DFT results

compound, symmetry, case, experiment, method, remark, result
trigonal Zn6RuCa2, No. 164, "(0001) face, 11.6 Å thin film", -, r2SCAN+SOC, -, workfunction 3.8 eV
monoclinic Zn2Si2SbAs3, No. 5, valence-band holes, -, r2SCAN with spin–orbit coupling, "The undoped crystal's own electrons and holes change the coefficient by 10 μV/K or more up to 10¹⁸ per cm³ at 900 K, and the second set's often at heavier doping and lower temperature too. Those values hang on the gap, and on giving electrons and holes the same relaxation time. r2SCAN usually makes a gap too narrow. HSE06 gives these bands a gap of 1.29 eV", (S²σ/τ)_max at T = 300 K subject to abs(S) ≥ 100 μV/K 6.4 ×10¹⁰ W/(m K² s); (S²σ/τ)_max at T = 600 K subject to abs(S) ≥ 100 μV/K 28 ×10¹⁰ W/(m K² s)
orthorhombic Pt2Pd3Sb, No. 65, -, -, r2SCAN, -, reflectance at 450 nm 57 %; reflectance at 550 nm 61 %; reflectance at 633 nm 64 %; reflectance at 650 nm 64 %
orthorhombic Ni2LaBaGe4, No. 38, -, -, r2SCAN, -, C44 57.5 GPa; C55 62.7 GPa; C66 42.5 GPa
orthorhombic NaGe3P3, No. 26, -, -, optB88-vdW, -, enthalpy of formation -0.2 eV per atom
orthorhombic Bi4YLa3, No. 65, -, -, HSE06, -, calculated band gap with SOC 0.00 eV
triclinic PdTe2Cl6, No. 2, -, -, r2SCAN+rVV10, -, enthalpy of formation -0.7 eV per atom
cubic Pb2Rh, No. 225, -, Pb2Rh (I4/mcm): volume = 21.64 Å³/atom (diffraction), HSE06, -, atomic volume 24 Å³ per atom